According to r2SCAN+rVV10, KMg2Cd2P3 [R-3m] has a cell volume per atom of 23 A^3/atom.
At the PBEsol level, rhombohedral ZrNbMoC2 [R3m, No. 160] shows a lowest optical phonon frequency at Γ (imaginary shown as negative) of 130.4 1/cm, a phonon-limited basal-plane resistivity at 300 K of 23.86 μΩ·cm, a c-axis resistivity due to electron-phonon scattering at 300 K of 24.73 μΩ·cm, an electron-phonon mass enhancement parameter λ of 0.350 and a mean free path le of conduction electrons at 300 K of 7.741 nm.
According to revPBE, trigonal Ta2VTiC2 [P3m1, No. 156] has a D(E) averaged from about 0.2 eV below to about 0.2 eV above EF of 0.662 states/eV per atom.
At the SevenNet-l3i5 (machine-learned potential) level, L21 ZrCu2Al shows a longitudinal sound velocity vl (polycrystalline) of 5.061 km/s, an aggregate shear-wave velocity VS of 2.045 km/s and a Debye temperature from elastic constants of 278.2 K.
According to PBE+D3(BJ), GaAlO3 [R3m] (-1% biaxial strain in the (0001) plane) (remark: doubtful) has a hole eff. mass (directional harmonic avg.) of 1.415 m_0.
According to PBEsol, hexagonal Pd3Cu3Sn2 [P-6m2, No. 187] has a formation enthalpy of -0.3 eV atom⁻¹.
At the HSE06 level, tetragonal Ba3Tm2O5Cl2 [I4/mmm, No. 139] (remark: 4f levels left out) shows a theoretical electronic band gap of 5.2 eV.
At the PET-OMAD-S (machine-learned potential) level, hexagonal diamond Si [P63/mmc] (+1% biaxial strain in the (0001) plane) shows a strain energy Es of 2.376 meV per atom and a ⟨σ∥⟩ (tension positive) of 1.862 GPa.
According to the Bethe-Salpeter equation (on r2SCAN's bands), vacancy-ordered double perovskite Cs2ZrBr6 has a first bright exciton's total oscillator strength of 1.44 per nm³, a singlet–triplet energy gap ΔEST of 179.1 meV, an oscillator strength f of the lowest-energy bright exciton, maximized over light polarization of 1.4 per nm³, a BSE binding energy of the lowest singlet exciton of 1.415 eV and an offset of the lowest optically bright exciton above S1 of 337 meV.
At the G0W0 from r2SCAN level, rhombohedral PbHfO3 [R3c, No. 161] (start: r²SCAN) shows a minimum over k of Ec(k) − Ev(k) in r2SCAN-based G0W0 of 4.46 eV and a minimum direct gap minus fundamental gap from G0W0 on top of r2SCAN of 0.00 eV. As measured, PbHfO3 (perovskite, Pbam) has a band gap of 3.4 eV (optical measurement).
According to r2SCAN+D4, rhombohedral Cd2P2Se6 [R-3, No. 148] (remark: without LO-TO splitting) has a highest phonon wavenumber at q = 0 (without LO–TO splitting) of 462 1/cm.
At the r2SCAN level, ThSbTe [P4/nmm] shows a magnetic moment per atom of 0.0 μB/atom.
According to PBEsol, hexagonal Mo2CrN3 [P-6m2, No. 187] has a D(E) averaged from about 0.4 eV below to about 0.4 eV above EF of 0.644 states/eV per atom, a Voigt–Reuss–Hill shear modulus of 199.2 GPa, a Hill-averaged Young's modulus of 507.5 GPa, an elastic tensor component C11 of 662.3 GPa, an elastic tensor component C12 of 192.7 GPa and an elastic tensor component C13 of 208.5 GPa.
At the G0W0 from r2SCAN level, monoclinic SrGe(BO3)2 [P21/c, No. 14] (start: r²SCAN) shows a minimum over k of Ec(k) − Ev(k) in r2SCAN-based G0W0 of 7.63 eV and a minimum direct gap minus fundamental gap from G0W0 on top of r2SCAN of 0.01 eV.
According to PBE0@PBE, a S-on-Se substitution (S_Se) (6-fold site) in a sheet of LiSbSe2 (1 in every 16 substituted) has an E_vac − E_CBM of 4.2 eV.
According to r2SCAN, orthorhombic NaSrAgC4 [Cmcm, No. 63] has a cell volume per atom of 20 A^3/atom.
According to HSE06@PBE, hexagonal MoSSe [P-6m2, No. 187] has a theoretical minimum direct energy gap of 1.483 eV.
According to an independent-particle absorption spectrum (r2SCAN, shifted to HSE06's gap), tetragonal KICl4 [I4/mcm, No. 140] has a photon energy at which the absorption coefficient reaches 1 μm⁻¹ of 3.53 eV, an independent-particle electronic dielectric constant of 3.93, a reciprocal dispersive power of 11.4, a spread in the absorption edge across light polarizations of 0.20 eV and a theoretical absorption onset relative to the band gap of 0.10 eV.
According to r2SCAN with spin-orbit coupling, KIF6 [R-3] has a VBM spin splitting (r2SCAN) of 0.000 meV, a r2SCAN-calculated Rashba SOC parameter α of the VB edge of 0.00 eV Å, a conduction-band-edge spin splitting calculated with r²SCAN of 0.000 meV, an αR (CBM, r2SCAN) of 0.00 eV Å and a valley splitting at the valence band maximum (r2SCAN) of 0.000 meV.
According to r2SCAN+rVV10, tetragonal GdBi2O4I [P4/mmm, No. 123] has a maximum local magnetic moment of 6.89 μ_B, a Js of 0.00 T and an energy gain of the FM state over the most stable alternative spin configuration of -1 meV per magnetic atom.
According to r2SCAN with the coupling to phonons, SrAuAl [Pnma] has a linear specific heat coefficient at the r2SCAN level of 3.25 mJ/(mol K²).
According to isotropic Eliashberg theory in PBEsol, cubic AgTeS [P213, No. 198] has a Tc (isotropic Migdal–Eliashberg) of 5.4 K.
According to LDA+SOC, L12 TiPd3 [Pm-3m] has a cell volume per atom of 14 A^3/atom. In the lab, it shows a volume of 13.94 Å³/atom (diffraction).
According to r2SCAN, tetragonal ScNb2Si2 [I4/mmm, No. 139] has a crystal density of 5.33 g cm⁻³, a ΔE vs. competing phases of 179 meV per atom, an E_coh of 5.86 eV atom⁻¹ and a Fermi-level density of states of 0.34 per eV per atom.